Computed values

Crystal, Symmetry, System, Method, Remark, Result, measured
Ni2HfSnO6, R3, at 600 K, r²SCAN+U, -, phonon thermal conductivity 6.2 W m-1 K-1; isotopically pure lattice thermal conductivity 6.2 W m-1 K-1; lattice contribution to the thermal conductivity with 100 nm grains 3.9 W m-1 K-1; phononic thermal diffusivity 1.8 mm²/s; heat capacity at constant volume (C_v) 3.46 MJ/(m³ K); heat-capacity-weighted anharmonic linewidth-to-frequency ratio in percent 3.5, -
orthorhombic La3FeO6, "Cmc2_1, #36", for T = 300 K, r²SCAN+U, -, "lattice thermal conductivity along the a axis 2.9 W m-1 K-1; κ_L,b 2.5 W m-1 K-1; c-axis phonon thermal conductivity k_ph 4.0 W m-1 K-1", -
monoclinic PtSnS4, "C2/m, #12", for T = 600 K, r²SCAN+rVV10, -, "lattice thermal conductivity along the a axis 1.8 W m-1 K-1; κ_L,b 21 W m-1 K-1; c-axis phonon thermal conductivity k_ph 17 W m-1 K-1", -
triclinic Gd7CoI12, "P1, #1", for T = 600 K, r²SCAN+rVV10, -, "lattice thermal conductivity along the a axis 0.36 W m-1 K-1; κ_L,b 0.36 W m-1 K-1; c-axis phonon thermal conductivity k_ph 0.37 W m-1 K-1", -
tetragonal magnesium fluoride, "I4_1/amd, #141", for T = 600 K, DFT-r2SCAN, -, "lattice thermal conductivity along the a axis 8.3 W m-1 K-1; κ_L,b 8.3 W m-1 K-1; c-axis phonon thermal conductivity k_ph 4.6 W m-1 K-1", -
triclinic Gd3NbO7, "P-1, #2", for T = 300 K, DFT-r2SCAN, -, phonon thermal conductivity 2.4 W m-1 K-1; isotopically pure lattice thermal conductivity 2.4 W m-1 K-1; lattice contribution to the thermal conductivity with 100 nm grains 1.9 W m-1 K-1; phononic thermal diffusivity 1.0 mm²/s; heat capacity at constant volume (C_v) 2.43 MJ/(m³ K); heat-capacity-weighted anharmonic linewidth-to-frequency ratio in percent 4.5, -
orthorhombic MnFeGaO4, "Imma, #74", for T = 300 K, r²SCAN+U, -, "lattice thermal conductivity along the a axis 15 W m-1 K-1; κ_L,b 16 W m-1 K-1; c-axis phonon thermal conductivity k_ph 16 W m-1 K-1", -
rhombohedral CsTbS2, "R-3m, #166", for T = 600 K, r²SCAN+rVV10, -, "lattice thermal conductivity along the a axis 2.0 W m-1 K-1; κ_L,b 2.0 W m-1 K-1; c-axis phonon thermal conductivity k_ph 1.4 W m-1 K-1", -
trigonal Li3LaBi2, "P-3m1, #164", for T = 600 K, DFT-r2SCAN, -, phonon thermal conductivity 1.5 W m-1 K-1; isotopically pure lattice thermal conductivity 1.5 W m-1 K-1; lattice contribution to the thermal conductivity with 100 nm grains 1.2 W m-1 K-1; phononic thermal diffusivity 0.89 mm²/s; heat capacity at constant volume (C_v) 1.65 MJ/(m³ K); heat-capacity-weighted anharmonic linewidth-to-frequency ratio in percent 7.4, -
Sc4BCl6, Pbam, at 600 K, DFT-r2SCAN, "metallic, and in good metals electrons carry most of the heat; the lattice part leaves out scattering by electrons, so may be too high", phonon thermal conductivity 2.3 W m-1 K-1; isotopically pure lattice thermal conductivity 2.3 W m-1 K-1; lattice contribution to the thermal conductivity with 100 nm grains 1.9 W m-1 K-1; phononic thermal diffusivity 1.3 mm²/s; heat capacity at constant volume (C_v) 1.68 MJ/(m³ K); heat-capacity-weighted anharmonic linewidth-to-frequency ratio in percent 2.7, -
hexagonal WTeSe, "P-6m2, #187", for T = 600 K, r²SCAN+rVV10, -, "lattice thermal conductivity along the a axis 16 W m-1 K-1; κ_L,b 16 W m-1 K-1; c-axis phonon thermal conductivity k_ph 0.64 W m-1 K-1", -
orthorhombic Sr2LaTaN4, "Pmn2_1, #31", for T = 600 K, DFT-r2SCAN, -, phonon thermal conductivity 3.6 W m-1 K-1; isotopically pure lattice thermal conductivity 3.6 W m-1 K-1; lattice contribution to the thermal conductivity with 100 nm grains 2.8 W m-1 K-1; phononic thermal diffusivity 1.8 mm²/s; heat capacity at constant volume (C_v) 2.00 MJ/(m³ K); heat-capacity-weighted anharmonic linewidth-to-frequency ratio in percent 3.7, -
MnB, Cmcm, at 600 K, DFT-r2SCAN, "metallic, and in good metals electrons carry most of the heat; by PBEsol, their part is 39 W/(m K) at 300 K; the lattice part leaves out scattering by electrons, so may be too high", "lattice thermal conductivity along the a axis 30 W m-1 K-1; κ_L,b 30 W m-1 K-1; c-axis phonon thermal conductivity k_ph 38 W m-1 K-1", -
PdPtF6, R-3, at 300 K, DFT-r2SCAN, -, phonon thermal conductivity 9.2 W m-1 K-1; isotopically pure lattice thermal conductivity 9.2 W m-1 K-1; lattice contribution to the thermal conductivity with 100 nm grains 6.5 W m-1 K-1; phononic thermal diffusivity 3.5 mm²/s; heat capacity at constant volume (C_v) 2.61 MJ/(m³ K); heat-capacity-weighted anharmonic linewidth-to-frequency ratio in percent 3.0, -
Ca2PtN2, I4/mmm, at 600 K, DFT-r2SCAN, -, phonon thermal conductivity 4.6 W m-1 K-1; isotopically pure lattice thermal conductivity 4.6 W m-1 K-1; lattice contribution to the thermal conductivity with 100 nm grains 3.1 W m-1 K-1; phononic thermal diffusivity 1.9 mm²/s; heat capacity at constant volume (C_v) 2.45 MJ/(m³ K); heat-capacity-weighted anharmonic linewidth-to-frequency ratio in percent 3.0, -
orthorhombic magnesium manganite, "Imma, #74", for T = 300 K, r²SCAN+U, -, phonon thermal conductivity 18 W m-1 K-1; isotopically pure lattice thermal conductivity 18 W m-1 K-1; lattice contribution to the thermal conductivity with 100 nm grains 10 W m-1 K-1; phononic thermal diffusivity 6.2 mm²/s; heat capacity at constant volume (C_v) 2.89 MJ/(m³ K); heat-capacity-weighted anharmonic linewidth-to-frequency ratio in percent 0.84, -
monoclinic Sr2CuCl6, "P2_1/c, #14", for T = 300 K, r²SCAN+rVV10, -, "lattice thermal conductivity along the a axis 1.0 W m-1 K-1; κ_L,b 0.94 W m-1 K-1; c-axis phonon thermal conductivity k_ph 1.0 W m-1 K-1", -
monoclinic AuGaS2, "Cc, #9", for T = 600 K, DFT-r2SCAN, -, phonon thermal conductivity 1.3 W m-1 K-1; isotopically pure lattice thermal conductivity 1.3 W m-1 K-1; lattice contribution to the thermal conductivity with 100 nm grains 0.93 W m-1 K-1; phononic thermal diffusivity 0.70 mm²/s; heat capacity at constant volume (C_v) 1.84 MJ/(m³ K); heat-capacity-weighted anharmonic linewidth-to-frequency ratio in percent 5.1, -
orthorhombic FePdPt2O6, "Cmmm, #65", for T = 600 K, r²SCAN+U, -, "lattice thermal conductivity along the a axis 13 W m-1 K-1; κ_L,b 10 W m-1 K-1; c-axis phonon thermal conductivity k_ph 20 W m-1 K-1", -
ZnS, P3m1, at 300 K, DFT-r2SCAN, -, "lattice thermal conductivity along the a axis 32 W m-1 K-1; κ_L,b 32 W m-1 K-1; c-axis phonon thermal conductivity k_ph 25 W m-1 K-1", "ZnS (F-43m): thermal conductivity 27 W/(m K) (300 K); ZnS (wurtzite, P63mc): thermal conductivity 27 W/(m K) (in the basal plane)"
tetragonal BeCdSn2P4, "I-4, #82", for T = 600 K, DFT-r2SCAN, -, "lattice thermal conductivity along the a axis 8.1 W m-1 K-1; κ_L,b 8.1 W m-1 K-1; c-axis phonon thermal conductivity k_ph 7.5 W m-1 K-1", -
CaGe4O9, C2, at 300 K, DFT-r2SCAN, -, "lattice thermal conductivity along the a axis 4.2 W m-1 K-1; κ_L,b 3.1 W m-1 K-1; c-axis phonon thermal conductivity k_ph 7.7 W m-1 K-1", -